Ag15CuGa8B8O32 (space group C2), (110) surface
functional: r2SCAN meta-GGA
surface formation energy: 0.92 J m⁻²

F4 Fe1 (space group Cmmm), +0.75% uniaxial strain along [100]
functional: rVV10
remark: not the ground state
max. Γ phonon freq. (computed cell): 749.0 cm⁻¹
maximum atom-resolved spin moment: 3.012 μ_B
strain energy: 0.054 meV per atom
σ (uniaxial, tension positive): -0.046 GPa

O6 Sn2 Zr1 (space group Pnnm), temperature: 300
functional: r2SCAN meta-GGA
max. principal κL (300 K, BTE, r2SCAN): 37.44 W/(m·K)
direction-averaged phonon thermal conductivity of the isotopically pure crystal at 300 K from the Boltzmann transport equation with r2SCAN: 27.63 W/(m·K)
four-phonon scattering fraction for heat-carrying modes at 300 K from the Boltzmann transport equation with r2SCAN: 3.8 %
phonon MFP at 50% of cumulative κL at 300 K from the Boltzmann transport equation with r2SCAN: 69.4 nm
BTE-calculated LTC along the a axis at 300 K using r2SCAN: 19.47 W/(m·K)
lattice thermal conductivity along the b axis at 300 K (BTE, r2SCAN): 23.47 W/(m·K)

Ni3Mn2W(PO4)6 (space group P1)
functional: r2SCAN+U
μ0M: 0.37 T

Ca3N2 (space group C2/m)
functional: HSE06 hybrid DFT
calculated smallest valence-to-conduction band separation at the same k-point: 2.48 eV
observed: Ca3N2 (α, anti-bixbyite, Ia-3): band gap 1.55 eV

S8 V5 (space group C2/m)
functional: r2SCAN meta-GGA
band gap pressure coefficient: -4.8 meV/GPa
calculated hydrostatic deformation potential of the gap (dE_g/dlnV): 0.33 eV
calculated rate of change of the minimum vertical gap with the natural logarithm of volume: 0.36 eV
d ln M/d ln V: 0.59
bulk modulus −V(∂P/∂V): 69.8 GPa

Lu1 O4 Sb1 (space group I4_1/amd)
functional: HSE06+BSE
remark: doubtful
binding energy of the first direct exciton: 0.636 eV
refractive index at 589 nm including excitonic effects: 2.009

O6 Sb2 Sr1 (space group P6_3/mcm)
functional: r2SCAN meta-GGA
atomic volume: 14.6 Å³/atom
observed: O6 Sb2 Sr1 (P-31m): volume 14.35 Å³/atom (294 K, diffraction)